Calculated properties

## La$_{4}$S$_{2}$TeSeH$_{4}$ [No. 12], -1.5% biaxial strain in the (010) plane
HSE results
calculated band gap: 2.6 eV

## Y3NCl6 [P-1]
HSE results
calculated band gap: 5.0 eV

## Pb2MoWO8 [I-4], on the lattice of Ba2MoWO8
r²SCAN results
calculated band gap: 3.6 eV

## Pb$_{2}$Br$_{3}$Cl [No. 12]
HSE results
calculated band gap: 3.9 eV

## GdLi$_{8}$O$_{6}$ [No. 148]
HSE results
calculated band gap: 0.0 eV

## Na3Cu2IrO6 [C2/m]
r2SCAN+U results
calculated band gap: 0.4 eV

## SnCr$_{2}$CoO$_{6}$ [No. 146]
HISS results
calculated band gap: 5.2 eV

## ZrCuKSe$_{3}$ [No. 63]
HSE results
calculated band gap: 1.0 eV
experimental value: band gap = 0.9 eV (powder, diffuse reflectance)

## Cs2TlMnCl6 [Fm-3m]
PBEsol+DMFT results
calculated band gap: 0.0 eV

## PdLiIn2 [Fm-3m]
HSE12s results
calculated band gap: 0.0 eV

## K$_{3}$HI$_{2}$ [No. 62]
HSE results
calculated band gap: 4.1 eV

## RhNaRb$_{2}$I$_{4}$Br$_{2}$ [No. 12], at 2 GPa
rev-vdW-DF2 results
calculated band gap: 1.1 eV

## UFrBr$_{6}$ [No. 166]
HSE results
calculated band gap: 2.7 eV

## PuU$_{3}$K$_{4}$O$_{12}$ [No. 229]
HSE results
calculated band gap: 2.2 eV

## W$_{4}$Nb [No. 12]
optB88-vdW results
calculated band gap: 0.0 eV

## K$_{3}$Rb$_{4}$F$_{8}$ [No. 12]
HSE results
calculated band gap: 0.0 eV

## Tc$_{2}$O$_{7}$ [No. 61]
r2SCAN+rVV10 results
calculated band gap: 3.0 eV

## Ni$_{2}$W [No. 71], +1% biaxial strain in the (001) plane
WC results
calculated band gap: 0.0 eV

## K2LiSb3O9 [Pn-3]
HSE results
calculated band gap: 4.0 eV

## AlMg$_{3}$Pd$_{4}$ [No. 123], P4/mmm order with 33% unlike pairs
HSE results
calculated band gap: 0.0 eV

## Ta3MoGeP3 [Amm2]
r²SCAN results
calculated band gap: 0.0 eV

## PdCoHf$_{2}$ [No. 12]
r²SCAN results
calculated band gap: 0.0 eV

## AcNbO4 [P21/c]
HSE results
calculated band gap: 5.7 eV

## TiAg$_{3}$F$_{7}$ [No. 8]
HSE results
calculated band gap: 3.6 eV

## Sc2GaN3 [P3m1], on the lattice of In2GaN3
r2SCAN-L results
calculated band gap: 2.1 eV

## Mg0.246Ca0.754S [Fm-3m], random alloy
HSE results
calculated band gap: 3.6 eV

## C$_{2}$H$_{12}$N$_{6}$O$_{6}$S$_{2}$Zn [No. 43]
HSE results
calculated band gap: 6.3 eV

## TaVP2O10 [P4mm], at 6 GPa
DD-RSH-CAM results
calculated band gap: 4.3 eV

## SrO$_{2}$ [No. 205]
DD-r2SCANH results
calculated band gap: 6.8 eV

## GaAlInSc$_{2}$N$_{5}$ [No. 8]
r2SCAN+D3(BJ)-ATM results
calculated band gap: 2.3 eV

## NbTe2 [P63/mmc], sheet, 1 layer
rev-vdW-DF2 results
calculated band gap: 0.0 eV
experimental value: bulk NbTe2 (C2/m): band gap = 0 eV (a metal, no gap)

## ZrIn$_{2}$Br$_{4}$Cl$_{2}$ [No. 12]
HSE results
calculated band gap: 2.8 eV